Q: What does PET-OMAD, Reuss's bound at 300 K (on a structure that the potential relaxed and DFT didn't) give for Ga4MgLi [P-6m2]?
A: The MLIP-predicted bulk modulus (Reuss average) at 300 K is 42 GPa.

Q: What does r²SCAN give for Al2Pd3Sr [P6/mmm]?
A: The magnetization M is 0.00 μB/atom.

Task: estimate the anisotropic Eliashberg theory in PBEsol result for NbTi3CN3 [R3m].
Answer: superconducting critical temperature Tc (anisotropic Migdal–Eliashberg) 8.2 K

Task: estimate the r2SCAN+rVV10 result for CsTaSe3 [Pnma].
Answer: formation energy from the elements -1.12 eV per atom

Q: What does r²SCAN give for Np2SrBaN6 [I222]?
A: The static k value is 46.3.

Task: estimate the time-dependent LDA result for Rb2CrCl6 [I4/mmm].
Answer: position of the main maximum of −Im(1/ε) in TD-DFT 23.2 eV

Task: estimate the r²SCAN result for Ru3TcSc2 [P63/mmc].
Answer: volume per atom 16.3 Å3/atom

When TaP (I41md) is measured, the density is 11.15 g/cm³ (tetragonal, theoretical density).
Q: What does r²SCAN give for TaP [I41md]?
A: The ρ is 11.19 g/cm³, the decomposition energy ΔEd (compound minus competing phases) is -189 meV per atom, the crystal binding energy relative to isolated atoms is 6.70 eV per atom and the total density of states (TDOS) at EF is 0.04 per eV per atom.

Task: estimate the the Bethe-Salpeter equation (on r2SCAN's bands) result for YO2H2Br [P21/m].
Answer: total oscillator strength per unit volume of the lowest-energy bright exciton 0.27 per nm³, exciton singlet–triplet splitting 32.7 meV, Eb^BSE (lowest singlet exciton) 0.646 eV, splitting between the lowest singlet and the lowest bright exciton 434 meV and energy difference ΔE between the first non-dark singlet state and the lowest singlet state 368 meV

Task: estimate the PBE result for La3Mn2As2F7 [Imm2].
Answer: max. atomic moment 3.52 Bohr magnetons, spontaneous magnetization 0.00 T and energy by which FM order is favored over the best competing order -336 meV per magnetic atom

Experimentally, Sr2VO4 (I4/mmm) has a volume of 13.22 Å³/atom (diffraction).
Q: What does PBE give for α-Sr2VO4 [I4/mmm]?
A: The volume per atom is 13.3 Å3/atom.

Task: estimate the r²SCAN result for WMo3 [P4/mmm].
Answer: volume per atom 15.7 Å3/atom

Task: estimate the r²SCAN result for Ni3O4 [Cmmm].
Answer: max. atomic moment 1.58 Bohr magnetons and spontaneous magnetization 0.00 T

Task: estimate the r²SCAN result for kesterite CZGS.
Answer: formation energy from the elements -0.57 eV per atom

Task: estimate the r²SCAN result for Nb2NH [P3m1].
Answer: elastic shear modulus 64 GPa and E-modulus 175 GPa

Q: What does r2SCAN+rVV10 give for AgZnF4 [P21/c]?
A: The max. atomic moment is 0.52 Bohr magnetons, the spontaneous magnetization is 0.00 T and the energy by which FM order is favored over the best competing order is -26 meV per magnetic atom.

As measured, Sb2O3 (Fd-3m) has a volume of 17.10 Å³/atom (diffraction).
Task: estimate the r²SCAN result for Sb2O3 [C2/m].
Answer: volume per atom 18.5 Å3/atom

Q: What does PET-MAD-S 1.6 (machine-learned potential) give for RuZr2C [P63/mmc]?
A: The Hill-averaged shear modulus GH is 87.61 GPa, the Young's modulus (Voigt–Reuss–Hill average) is 225.2 GPa, the C11 is 304.1 GPa, the C12 is 84.01 GPa, the C13 is 113.4 GPa and the C33 is 352.8 GPa.

Task: estimate the r²SCAN result for AlNbC2 [P3m1].
Answer: resistivity–mean free path product in the basal plane 46.69 10⁻¹⁶ Ω m², (ρλ)_c 74.74 10⁻¹⁶ Ω m², VRH Poisson's ratio 0.318, longitudinal wave velocity of the polycrystalline aggregate 6.805 km s⁻¹, transverse acoustic velocity vT in polycrystalline form 3.518 km s⁻¹ and θD from the mean sound velocity 505.1 K

Q: What does r2SCANh give for Zn2SSe [P-4m2]?
A: The computed bandgap is 2.89 eV.

Task: estimate the PBEsol result for Pb4SnS3Se2 [I4mm] (+0.5% uniaxial strain along [100]).
Answer: strain energy 0.114 meV per atom and uniaxial stress (tension positive) 0.300 GPa

Q: What does HSE06 give for Mg6Ca2SrN6 [P-31m]?
A: The computed minimum direct band gap is 3.11 eV.

Q: What does isotropic Eliashberg theory in PBEsol give for Al2NaSi2 [P-3m1]?
A: The superconducting transition temperature from isotropic Eliashberg theory is 0.6 K.

Task: estimate the TASK result for WZn3N4 [Pmn21].
Answer: computed difference between the minimum direct gap and the fundamental gap with the TASK functional 0.21 eV